Simulation summary

1. tetragonal Sr2Eu2As2O in I4/mmm: r²SCAN+rVV10 magnetic polarization J 0.89 T, spin polarization at E_F 87 %
2. orthorhombic MnNiGe in Pnma: r²SCAN magnetic polarization J 0.98 T, spin polarization at E_F -3 %
3. rhombohedral Ni2Ge3S3 in R-3: r²SCAN magnetic polarization J 0.13 T, spin polarization at E_F -46 %
4. rhombohedral CsPuTe2 in R-3m: r²SCAN+rVV10 magnetic polarization J 0.36 T
5. monoclinic CaLaCrSnO6 in Pc: r²SCAN+U magnetic polarization J 0.29 T
6. monoclinic CoNi2 in C2/m: r²SCAN magnetic polarization J 1.20 T, spin polarization at E_F -73 %
7. orthorhombic Co3Ta2Se8 in Pbam: r²SCAN magnetic polarization J 0.12 T, spin polarization at E_F -100 %
8. K3Np2PuS6 in C2/m: r²SCAN+rVV10 magnetic polarization J 0.47 T
9. tetragonal Fe2MnAl in P4/mmm: r²SCAN magnetic polarization J 1.86 T, spin polarization at E_F -69 % [observed: Fe2MnAl (Fm-3m): saturation moment per atom 0.33 μB (spontaneous magnetisation)]
10. CuZn2MnSe4 in I-42m: r²SCAN magnetic polarization J 0.26 T, spin polarization at E_F 100 %
11. cubic TiCo10B3 in Fm-3m: r²SCAN magnetic polarization J 0.93 T, spin polarization at E_F -51 %
12. LaMnCo2 in Pmmn: r²SCAN magnetic polarization J 0.93 T, spin polarization at E_F -45 %
13. hexagonal Y3Sc3IrSi2 in P-62m: r²SCAN magnetic polarization J 0.078 T, spin polarization at E_F 75 %
14. monoclinic Na3CaMgCr3Si8O24 in P2: r²SCAN+U magnetic polarization J 0.25 T
15. tetragonal NpPu4O10 in I4/m: r²SCAN magnetic polarization J 1.12 T
16. orthorhombic LiCo5F12 in Cmmm: r²SCAN+U magnetic polarization J 0.23 T, spin polarization at E_F -100 %